Calculated properties

crystal & symmetry & case & functional & result & measured \\
\hline
silver mercury indium sulfide AgHg$_2$InS$_4$ & #121 & (001) slab & r2SCAN & surface energy 0.2 J/m2 & - \\
intermetallic CoAgCu$_6$ & #25 & - & PET-OMat-S (machine-learned potential) & bulk modulus 138 GPa & - \\
intermetallic YAu$_4$Bi & #216 & - & r2SCAN & states at the Fermi level 0.13 per eV per atom & - \\
rutile titanium dioxide & - & - & PBE0 & isotropic shear modulus 127 GPa; isotropic Young's modulus 325 GPa; isotropic Poisson's ratio 0.277; elastic constant C11 304 GPa; elastic constant C12 196 GPa; elastic constant C13 173 GPa & shear modulus = 111.6 GPa (Hill average of measured elastic constants), Young's modulus = 285.1 GPa (Hill average of measured elastic constants), Poisson's ratio = 0.278 (rutile, single crystal, 298 K, Hill average from single-crystal constants, ultrasonic pulse), C11 = 271.43 GPa (rutile, single crystal, 298 K), C12 = 177 GPa, C13 = 149 GPa (rutile, single crystal, 293 K) \\